{"formula": "elpasolite Cs₂KCeF₆", "xc": "r2SCAN+U", "ΔE_f [eV per atom]": -3.55}
{"formula": "BaLa₂BeO₅", "sg": "P2₁/c, no. 14", "xc": "DFT-r2SCAN", "maximum polar-mode LO frequency ω_LO [cm-1]": 814}
{"formula": "Ga₃Ge", "sg": "Fm3̄m, no. 225", "xc": "DFT-r2SCAN", "average Bader volume of Ga [Å³]": 17.7, "average Bader volume of Ge [Å³]": 20.3}
{"formula": "Ag₂GeS₃", "sg": "P1, no. 1", "measured": "Ag2GeS3 (Cmc21): band gap = 1.98 eV (optical absorption edge)", "xc": "DFT-HSE06", "calculated energy band gap [eV]": 0.00}
{"formula": "Ca₃Zn₉Si₂", "sg": "Immm, no. 71", "xc": "DFT-r2SCAN", "σ_abs/V for a small spherical nanoparticle in water at λ = 400–700 nm [μm²/μm³]": 15, "σ_abs/V for a small spherical nanoparticle in water at λ = 700–1350 nm [μm²/μm³]": 4.2}
{"formula": "Bi₆TeO₁₂", "sg": "R3̄, no. 148", "case": "neutral missing O atom (V_O), in the oxygen-rich limit", "xc": "DFT-r2SCAN", "defect formation energy [eV]": 2.39}
{"formula": "PdGaAl₂", "sg": "P2₁/m, no. 11", "xc": "DFT-r2SCAN", "minimum Pd–Al interatomic distance [Å]": 2.58, "minimum Pd–Ga interatomic distance [Å]": 2.61}
{"formula": "melt-quenched amorphous Si₀.₅₆Ta₀.₂₂Y₀.₂₂O₁.₃₈₁N₀.₄₁₃", "xc": "DFT-HSE06", "remark": "a learned potential made the glass", "calculated band gap including tail states [eV]": 3.949}
{"formula": "Mn₂InGe", "sg": "P4/mmm, no. 123", "xc": "DFT-PBEsol", "K_0 [GPa]": 131}
{"formula": "Na3As", "sg": "P63/mmc", "measured": "bulk modulus = 24.5 GPa (α)", "xc": "DFT-r2SCAN", "K_0 [GPa]": 25}
{"formula": "Co₂AlSi₂", "sg": "P3̄m1, no. 164", "case": "Ga as a dilute alloying solute", "xc": "DFT-r2SCAN", "remark": "it replaces Al; with a chemical potential of -0.3 eV for the replaced atom", "E_sol relative to the pure solute element [eV]": 0.30}
{"formula": "Sr₃IrN₃", "sg": "P6₃/m, no. 176", "xc": "DFT-r2SCAN", "Sr-site V_zz [×10²¹ V/m²]": 10.4, "quadrupole asymmetry parameter for strontium": 0.35, "absolute value of the nuclear quadrupole coupling constant of strontium [MHz]": 77.0, "maximum strontium nuclear quadrupole resonance (NQR) frequency [MHz]": 12.7, "N-site V_zz [×10²¹ V/m²]": -3.58, "quadrupole asymmetry parameter for nitrogen": 0.19}